compound  space group  case  observed  theory  remark  result
HfTi3Sn8 intermetallic  P422  -  -  PET-OMat-S (machine-learned potential)  -  Debye temperature Θ_D from the average sound velocity 226.4 K
Ti6C2O  P42/mnm  (0 0 1) surface, 4.6 Å thin film  -  HSE  -  computed bandgap 0.00 eV
Zn2CuTeO6  P21/c  -  -  r²SCAN  -  shear modulus μ 57.8 GPa; Young's modulus (Y) 153 GPa; Poisson ratio (ν) 0.32; D_calc 6.48 g/cm³; bulk modulus of elasticity 127 GPa; universal anisotropy index A^U 1.5
CoSb3P6O24  P1  -  -  r2SCAN+U  -  hull distance 0.0 meV/atom; D_calc 3.74 g/cm³; spin-orbit-corrected formation energy per atom -2.097 eV per atom
Mg4RhPd2Au intermetallic  R-3m  ε_[0001] = -1%, uniaxial  -  HISS+SOC  -  electronic density of states near the Fermi level (within about 0.2 eV) 0.350 states/eV per atom; elastic strain energy 0.898 meV/atom; uniaxial stress (tension positive) -1.716 GPa
NdY2ZrCr6Mn2Al6C6  Cm  -  -  r²SCAN  4f moments left out  total magnetic moment per atom 0.10 μB per atom
gallium aluminum nitride (GaAl2N3)  Cc  Mg-for-Ga substitution  -  r2SCAN with HSE06 band edges  further charges may be stable  emission FWHM at 300 K for electron capture in charge state 0 0.52 eV
Ge4RuP4  P1  -0.75% uniaxial strain along [100]  -  HSE  doubtful: the k-points may have missed a band edge, or a crossing of bands  computed bandgap 1.96 eV
rubidium potassium calcium oxide (RbKCaO2)  I4mm  -  -  DFT-LDA  -  lowest zone-center optical phonon frequency (negative if imaginary) -180.9 cm^-1
yttrium rhodium telluride (Y5Rh2Te2)  Cmce  -  -  r2SCAN+rVV10  -  total magnetic moment per atom 0.11 μB per atom
IrSn intermetallic  P21/c  -  IrSn (P63/mmc): volume 19.05 Å³/atom (diffraction)  GGA-PBEsol  -  volume 17.4 Å³ per atom
nickel zirconium fluoride (NiZrF6)  Fm-3m  +1.5% (001) biaxial strain, out-of-plane dimension fixed  -  HSE  -  lowest zone-center optical phonon frequency (negative if imaginary) 55.41 cm^-1
molybdenum iodide (MoI3)  P63/mcm  (21-30) surface  -  r2SCAN+U+rVV10  perhaps lowered by a distortion  E_surf 0.13 J m-2
LaSiP3  P21/c  -  -  r²SCAN  -  Frohlich constant for electrons 0.559; binding energy of the electron polaron 16 meV; polaron effective mass m*_p (electron) 0.55 m0; effective longitudinal optical phonon frequency 28 meV
cesium mercury fluoride (CsHg2F7)  Cmmm  -  -  r2SCAN+rVV10  -  computed monolayer bandgap E_g 0.00 eV
glassy Zn15.4In10.3Sn9.4Mg7.7O57.3  -  -  -  r2SCAN+rVV10  a learned potential made the glass  Born effective charge averaged over In atoms 3.19 e; Born effective charge averaged over Mg atoms 2.07 e; Born effective charge averaged over O atoms -2.05 e; Born effective charge averaged over Sn atoms 3.88 e; Born effective charge averaged over Zn atoms 2.10 e